Calculated properties

1. AsSF [P2₁]: HISS computed band gap 3.44 eV
2. C₁₃H₁₅CuN₃O₅ [Pc]: HSE06 computed band gap 3.96 eV
3. LiMnGe₂O₆ [C2/c]: HSE06 computed band gap 3.32 eV
4. Cs₂Co₃FeF₁₂ [R3̄m]: HSE06 computed band gap 0.00 eV
5. monoclinic Cu₂GeS₃: HSE06 computed band gap 1.35 eV [measured: band gap 1.59 eV (exciton photoluminescence)]
6. GaCrGeO₆ [P4₂nm]: r2SCAN+U computed band gap 0.00 eV
7. CsSi₃As₃ [Pbam]: HSE06 computed band gap 1.85 eV
8. Mn₂CoGa [Imm2]: r2SCAN computed band gap 0.00 eV [measured: Mn2CoGa (F-43m): band gap 0 eV (metallic, no gap)]
9. PbZn₃S₂Se₂ [Cmm2]: HSE06 computed band gap 1.57 eV
10. BaSrLaNbO₆ [Cm]: HSE06 computed band gap 4.79 eV
11. Zr5Sb [Cmmm]: r2SCAN computed band gap 0.00 eV
12. Rb₂PbCl₄ [Pbam]: HSE06 computed band gap 4.19 eV
13. (N₂)(N₂O₄) [P4₂/mnm]: HSE06 computed band gap 4.66 eV
14. HfZr₃N₄ [Pm3̄m]: HSE06 computed band gap 0.00 eV
15. W₄Ru [I4/m]: PBEsol computed band gap 0.00 eV
16. Cs₂PbGeO₄ [Pmmn]: HSE06 computed band gap 4.14 eV
17. Ti₈FeCu₃ [P4/mmm]: r2SCAN computed band gap 0.00 eV
18. Ag₂AsS₂ [Pc]: HSE06 computed band gap 1.35 eV
19. ilmenite NiTiO₃, (112̄0) surface plane, 7.5 Å thick: HSE06 (remark: not the ground state) computed band gap 3.52 eV
20. CoGe₂N₂S₂ [C2/m], at 2 gigapascals: PBEsol+SOC computed band gap 0.00 eV
21. Al₂S₃ [R3̄c]: HSE06 computed band gap 3.37 eV [measured: Al2S3 (α, P61): band gap 4.1 eV (300 K)]
22. Ga₅N₃As₂ [R3m], at 2.5 gigapascals: HSE06 computed band gap 0.00 eV
23. SnGe2Te3 [P-3m1]: HSE06 computed band gap 0.30 eV
24. Zr2Al [I4/mcm]: optB86b-vdW computed band gap 0.00 eV [measured: Zr2Al (phase not stated): band gap 0 eV (metallic, no gap)]
25. Ba₂B₆O₉(OH)₄ [P2₁], using the r²SCAN-relaxed structure: evGW0 computed band gap 9.04 eV
26. C₇H₆N₄Se [P1̄]: optB88-vdW computed band gap 1.71 eV
27. La2ZnVO6 [P21/c]: HSE06 computed band gap 2.89 eV
28. Rb2NiSb2 [Cmcm]: HSE06 computed band gap 1.21 eV
29. C4H4TlI3N2 [P-1], +1.5% uniaxial strain along [010]: GW (G0W0 from r2SCAN) computed band gap 3.99 eV
30. Ag₂HgGeS₃Te [Cm], biaxially strained by +1.5% in the (001) plane: PBEsol computed band gap 0.00 eV
31. Pb₄CdS₂Se₃ [R3m], at 4 gigapascals: r2SCANh computed band gap 0.85 eV
32. (YₓIn₁₋ₓ)₂O₃ (x = 0.625) [Ia3̄], random-alloy phase: HSE06 computed band gap 4.17 eV